Experimental results

## KLi2BO3 (Pnma, 28 atoms per cell, diffraction)
Measured results
unit-cell volume: 331 Å³

## LiFeAs (tetragonal, P4/nmm, 6 atoms per cell, powder, diffraction)
Measured results
unit-cell volume: 90.56 Å³

## H4C6N2O (P21/c, 52 atoms per cell, 295 K, diffraction)
Measured results
unit-cell volume: 554.4 Å³

## Mo (bcc, Im-3m, 2 atoms per cell, 293 K)
Measured results
unit-cell volume: 30.96 Å³

## BaHg (B2, Pm-3m, Z = 1)
Measured results
unit-cell volume: 70.5 Å³

## NiCo2O4 (spinel, Fd-3m, 56 atoms per cell)
Measured results
unit-cell volume: 533.8 Å³

## Y3Ni2In4 (P-6, 9 atoms per cell, Guinier powder XRD)
Measured results
unit-cell volume: 193.3 Å³

## Cs2ThCl6 (K2GeF6 type, P-3m1, Z = 1)
Measured results
unit-cell volume: 300.6 Å³

## BiSe (BiSe type, P-3m1, 12 atoms per cell)
Measured results
unit-cell volume: 345.6 Å³

## C12H10CoKN10 (C2/c, 136 atoms per cell, 93 K, diffraction)
Measured results
unit-cell volume: 1643 Å³

## CaCN2 (R-3m, hexagonal axes, Z = 3, diffraction)
Measured results
unit-cell volume: 174.3 Å³

## NiS (NiAs type, P63/mmc, 4 atoms per cell, 0 K, low-temperature antiferromagnetic phase, at absolute zero)
Measured results
unit-cell volume: 55.35 Å³

## MnBPbO4 (Pnma, 28 atoms per cell, 299 K, diffraction)
Measured results
unit-cell volume: 344.4 Å³

## LiNbO3 (trigonal, distorted ilmenite type, R3c, hexagonal axes, Z = 6, single crystal)
Measured results
unit-cell volume: 317.9 Å³

## Tm (P63/mmc, 2 atoms per cell, diffraction)
Measured results
unit-cell volume: 60.2 Å³

## LaAlO3 (perovskite, R-3c, Z = 6, melt-synthesized, hexagonal axes, XRD)
Measured results
unit-cell volume: 327.1 Å³

## PdAu2F8 (P21/c, Z = 2, diffraction)
Measured results
unit-cell volume: 317.9 Å³

## Dy2Sn2O7 (pyrochlore, Fd-3m, 88 atoms per cell)
Measured results
unit-cell volume: 1121 Å³

## DyBi2BrO4 (P4/mmm, Z = 1, diffraction)
Measured results
unit-cell volume: 137.4 Å³

## MnFe2O4 (jacobsite, spinel, Fd-3m, Z = 8, 298 K, X-ray diffraction)
Measured results
unit-cell volume: 613.9 Å³

## NaBe4SbO7 (E9_2, P63mc, Z = 2)
Measured results
unit-cell volume: 226 Å³

## YbFe4Sb12 (filled skutterudite, Im-3, 34 atoms per cell)
Measured results
unit-cell volume: 767.8 Å³

## EuMo6S8 (P-1, Z = 1, 40 K, diffraction)
Measured results
unit-cell volume: 280 Å³

## K3ScP2O8 (P-3, 42 atoms per cell, 293 K, diffraction)
Measured results
unit-cell volume: 587.5 Å³